Calculated properties

At the PBEsol level, L11 CoPt (spin-paired calculation) shows a density of states within about 0.4 eV of the Fermi energy of 2.141 states/eV per atom and a ΔE vs. the FM-initialized calculation of 318.5 meV per Co atom.
According to the Bethe-Salpeter equation (on r2SCAN's bands), RbMg2InCl6 (Fm-3m, no. 225) has a total oscillator strength of the lowest bright exciton of 11.94 per nm³, a singlet-triplet splitting of the lowest excitons of 1141.2 meV, an oscillator strength f of the lowest-energy bright exciton, maximized over light polarization of 11.9 per nm³, a BSE binding energy of the lowest singlet exciton of 0.701 eV and an E(first bright exciton) − E(S1) of 0.000 meV.
At the HSE06, on the structure from r2SCAN+rVV10 level, Na2TiF6 (P321) shows an ε∞ (HSE06) of 2.01.
According to PBEsol, KCuMnF6 (C2/c, no. 15) has an E_form of -2.23 eV per atom.
According to PBE, CaIrSn3 (I4mm, no. 107) has a computed energy band gap of 0.00 eV.
At the PET-OMAD-S (machine-learned potential) level, Ti2NbB6 (R-3m, no. 166) shows a volume per atom of 8.6 Å³/atom.
At the PBEsol level, TiNbN2 (P-6m2) shows an E_form of -1.50 eV per atom.
At the PBEsol level, Ba2TiSnO6 (Fm-3m, no. 225) shows a static εr of 30.2.
At the r2SCAN level, Sr2CoO3Cl (P4/nmm) shows a maximum on-site magnetic moment of 2.68 μ_B and a μ0M of 0.00 T. As measured, it has an ordered moment of 2.82 μB (for Co, at 3 K, by neutron diffraction, on a powder).
At the r2SCAN+U level, RaFeSi2O6 (P4/mmm, no. 123) shows an E_form of -2.88 eV per atom.
At the MACE-MPA-0+D3(BJ) (machine-learned potential) level, a nanosheet of CrMn2O6 (Cmce, no. 64) (layer count 2) shows an energy of cleavage of 0.24 J/m^2.
According to r2SCAN, alpha-magnesium (+3% isotropic strain within the (0001) plane) has a density of states within about 0.2 eV of the Fermi energy of 0.391 states/eV per atom, an average band velocity magnitude at EF of 9.416 10⁵ m/s, a direction-averaged Drude plasma frequency of 7.298 eV, an in-plane Drude plasma frequency of 7.334 eV, a Drude plasma frequency for light polarized along c of 7.226 eV and a mean ρ0 × λ over crystal directions of 10.91 10⁻¹⁶ Ω m².
At the HSE06 level, Ba2Ag2O (Ibam, no. 72) shows a volume per atom of 32.4 Å³/atom.
At the r2SCAN's bands with HSE06's correction to the gap (with spin-orbit coupling) level, RaBa2Sb2 (P-3m1) (temperature: 300, doping: 20) shows a computed signed energy gap Eg including SOC (negative for overlapping bands) of 0.68 eV.
According to LDA, CsCl-type cesium iodide has a bulk modulus of 17 GPa. Experiment gives CsI (Pm-3m) a bulk modulus of 11.9 GPa (B2 (CsCl-type)).
At the r2SCAN+rVV10 level, cesium chromium tribromide (C2/c, no. 15) shows a volumetric mass density of 4.51 g/cm^3, an energy above the convex hull of competing phases of -12 meV per atom and a cohesive energy per atom of 3.27 eV per atom.